[r2SCAN] orthorhombic Li3TcH6 (Pnnm): formation energy = -0.31 eV/atom
[r2SCAN] tetragonal Zr2AgZn (P4mm): formation energy = -0.13 eV/atom
[r²SCAN+rVV10] orthorhombic K2Mn3Po4 (Ibam): formation energy = -0.65 eV/atom
[PBEsol] ZnIn2Te4 (I-4): formation energy = -0.32 eV/atom
[r²SCAN+rVV10] Sc4Al4O11 (P1): formation energy = -3.46 eV/atom
[PBEsol] triclinic Zn2Si2AsP2Sb (P1): formation energy = -0.15 eV/atom
[r2SCAN] orthorhombic CrRhP (Pnma): formation energy = -0.69 eV/atom
[SCAN+rVV10] rhombohedral H3OBr (R3m) (remark: doubtful: it relaxed to a cell whose proportions differ from the given one's by over 8%): formation energy = -0.90 eV/atom
[r²SCAN+rVV10] rhombohedral MgSn3As2Br2 (R-3m): formation energy = -0.58 eV/atom
[PBEsol] orthorhombic Rb2TlPO4 (Imm2): formation energy = -2.01 eV/atom
[r2SCAN] cubic AgGeF3 (Pa-3): formation energy = -1.89 eV/atom
[r2SCAN] rhombohedral Ba5Sr2In5 (R-3m): formation energy = -0.43 eV/atom
[rVV10] trigonal In3Ga3S3Te2Se (P31m): formation energy = -0.44 eV/atom
[r²SCAN+U] orthorhombic Li2UCl5 (Pmmn): formation energy = -2.13 eV/atom
[r²SCAN+U] SrV0.5Nb0.5O3 (Pm-3m), random substitutional alloy: formation energy = -3.16 eV/atom
[r2SCAN] monoclinic TaPdPt4 (C2/m): formation energy = -0.55 eV/atom
[r²SCAN+rVV10] orthorhombic HgGeS (Pmmn): formation energy = -0.12 eV/atom
[r2SCAN] orthorhombic Sc5In2Pb2 (Cmce): formation energy = -0.53 eV/atom
[HSE06] rhombohedral Fe3IrSi4 (R3) (remark: doubtful): formation energy = -0.29 eV/atom
[r²SCAN+rVV10] monoclinic Ra2MgCl6 (P21/c): formation energy = -2.72 eV/atom
[HSE06] tetragonal LiAg4Br5 (I4/m): formation energy = -0.75 eV/atom
[optB88-vdW] tetragonal CsInCl3 (I4/m): formation energy = -1.72 eV/atom
[r²SCAN+D3(BJ)] tetragonal HfPd3Zn2 (P4/mmm): formation energy = -0.61 eV/atom
[r2SCAN] orthorhombic Ta3S2 (Aem2): formation energy = -0.88 eV/atom
[PET-OMATPES (a learned potential that was trained on r²SCAN), at its own relaxed structure and not DFT's] orthorhombic Cs2CrO4 (Pnma): formation energy = -2.17 eV/atom [experiment: formation enthalpy = -2.116 eV/atom (298 K)]
[r²SCAN+U] trigonal K3SrNp2O9 (P3m1): formation energy = -2.67 eV/atom
[r²SCAN+rVV10] orthorhombic Ba3Pd (Imm2): formation energy = -0.24 eV/atom
[PBEsol] monoclinic TaNb3Pt2Si4 (Cm): formation energy = -0.77 eV/atom
[r2SCAN] tetragonal LaPd2ZnAl (I-4m2): formation energy = -0.76 eV/atom
[SCAN] monoclinic Hg2SO4 (P2/c): formation energy = -1.05 eV/atom [experiment: formation enthalpy = -1.1 eV/atom (298.15 K, CODATA evaluation of measurements)]
[r2SCAN] trigonal Fe2Ga3 (P-3m1): formation energy = -0.10 eV/atom
[r²SCAN+rVV10] Rb5Te2I2 (Cmce): formation energy = -1.37 eV/atom